Q: What does PBEsol give for Li₃TaS₃Te (space group #160)?
A: The bulk modulus B is 11 GPa.

Q: What does rVV10 give for TaI₃Br (space group #12)?
A: The bulk modulus B is 20 GPa.

Task: estimate the r²SCAN result for Fe3Co (space group P4/nmm).
Answer: bulk modulus B 188 GPa

Task: estimate the PET-OMAD-S (machine-learned potential) result for CaPtP (space group P63/mmc).
Answer: bulk modulus B 95 GPa

Q: What does r2SCAN+U give for Mg₂MoO₄ (space group #227)?
A: The bulk modulus B is 163 GPa.

Task: estimate the r²SCAN result for Ti₂MnCoRh₂Al₂ (space group #115).
Answer: bulk modulus B 148 GPa

Q: What does r²SCAN give for Sc₆MgRu₅ (space group #71)?
A: The bulk modulus B is 128 GPa.

Q: What does r²SCAN give for RbCd(CO₃)F (space group #187)?
A: The bulk modulus B is 67 GPa.

Task: estimate the r2SCAN+U result for FeF₃ (space group #194).
Answer: bulk modulus B 108 GPa
In the lab, FeF3 (R-3c) shows a bulk modulus of 12 GPa (powder, high-pressure energy-dispersive X-ray diffraction).

Task: estimate the r²SCAN result for Y₃ThGe₃ (space group #161).
Answer: bulk modulus B 73 GPa

Q: What does LDA give for BiSbIn₂O₆ (space group #146)?
A: The bulk modulus B is 92 GPa.

Q: What does r2SCAN+U give for MgCoPdO₄ (space group #74)?
A: The bulk modulus B is 161 GPa.

Q: What does r²SCAN give for Y₅CuZn₄ (space group #123)?
A: The bulk modulus B is 67 GPa.

Task: estimate the r2SCAN+rVV10 result for Y₄SiS₃ (space group #139).
Answer: bulk modulus B 91 GPa

Task: estimate the r²SCAN result for PtSO₄ (space group #15).
Answer: bulk modulus B 26 GPa

Q: What does r²SCAN give for Ag₄In₃Sn₂ (space group #12)?
A: The bulk modulus B is 58 GPa.

Q: What does BEEF-vdW give for ErPdSb (space group F-43m)?
A: The bulk modulus B is 86 GPa.

Task: estimate the SevenNet-l3i5 (machine-learned potential) result for Mn₅RuFe₄ (space group #123) (remark: doubtful: it relaxed to a cell whose proportions differ from the given one's by over 8%).
Answer: bulk modulus B 184 GPa

Q: What does PET-OMat-S (machine-learned potential) give for KScTeSe (space group #1)?
A: The bulk modulus B is 33 GPa.

Q: What does LDA give for Li2O (space group P42/mnm)?
A: The bulk modulus B is 74 GPa.
Measurements on Li2O (Fm-3m) find a bulk modulus of 82 GPa (300 K, from elastic constants by inelastic neutron scattering).

Q: What does r²SCAN give for BaSrAuZn (space group #38)?
A: The bulk modulus B is 29 GPa.

Task: estimate the r²SCAN result for MgZr₂O₅ (space group #63).
Answer: bulk modulus B 154 GPa

Task: estimate the r²SCAN result for UAsP (space group #129).
Answer: bulk modulus B 89 GPa

Q: What does r²SCAN give for Ba₃AlN₃ (space group #176)?
A: The bulk modulus B is 34 GPa.

Q: What does r²SCAN give for Ti₂FeIr₉ (space group #123)?
A: The bulk modulus B is 316 GPa.

Q: What does PET-MAD-S 1.6 (machine-learned potential) give for ScCd₂Zn (space group #225)?
A: The bulk modulus B is 76 GPa.

Q: What does r2SCAN+rVV10 give for C10H28Cl4P4Si (space group P-1)?
A: The bulk modulus B is 11 GPa.

Q: What does r²SCAN give for La2Ni4GaGe3 (space group P-4m2)?
A: The bulk modulus B is 119 GPa.

Q: What does r²SCAN give for Mn₂ZnGa₂ (space group #12)?
A: The bulk modulus B is 72 GPa.

Q: What does r²SCAN give for TiNb2Zn6 (space group P6/mmm)?
A: The bulk modulus B is 137 GPa.

Task: estimate the optB86b-vdW result for cubic ThO₂.
Answer: bulk modulus B 197 GPa
Measurements on ThO2 (Fm-3m) find a bulk modulus of 195.3 GPa.

Task: estimate the r²SCAN result for KNaAl₂O(AsO₄)₂ (space group #62).
Answer: bulk modulus B 71 GPa